DFT results

When Cu9O2(PO4)4(OH)2 in P-1 is calculated with HSE, the computed band gap is 3.6 eV.
We ran phonons at Γ and the response to a field (r2SCAN+rVV10) on ullmannite-type BiIrSe and found that its static permittivity, as AMSET was given it is 27.3 and its polar phonon's effective energy is 19 meV.
When monoclinic Na2LiBr3 in C2/m is calculated with r2SCAN+rVV10 shifted to the HSE06 gap, the refractive index at long wavelengths is 1.73, the electronic permittivity is 3.00, the refractive index at 589 nm is 1.76, the birefringence at long wavelengths is 0.001, the birefringence at 589 nm is 0.001 and the Abbe number is 37.
We ran HSE on LuGaO3 in R-3c and found that its lowest optical phonon at the zone centre (negative if imaginary) is -141.8 cm⁻¹.
We ran r2SCAN+rVV10 on hexagonal C6H6N9Na3O3 in P-62c and found that its hole mass (along c) is 4.8 m_e.
Measurements on undoped Cd4ZnTe5 (alloy, F-43m) find a band gap of 1.57 eV (300 K, optical transmission cut-on). We ran HSE on neutral V_{Cd} (site 1 of 4) in monoclinic Cd4ZnTe5 in Cm (30-atom cell) and found that its computed widest gap near the Fermi level is 1.600 eV and its computed gap between filled and empty levels is 0.000 eV.
When tetragonal MnFePd3Ni3 in P4mm is calculated with r²SCAN, the density of states within about 0.4 eV of the Fermi level is 0.559 states/eV per atom, the spin polarisation near the Fermi level is -47.34 % and the largest spin moment on one atom is 4.060 μB.
When a film, in (100) orientation, of SrMnRhGe2 (about 8 Å thick, with Ti for the outermost Mn) is calculated with PBEsol+DMFT, the largest lasting moment of a d shell in the paramagnet is 3.127 μB and the largest instantaneous moment of a d shell is 3.363 μB.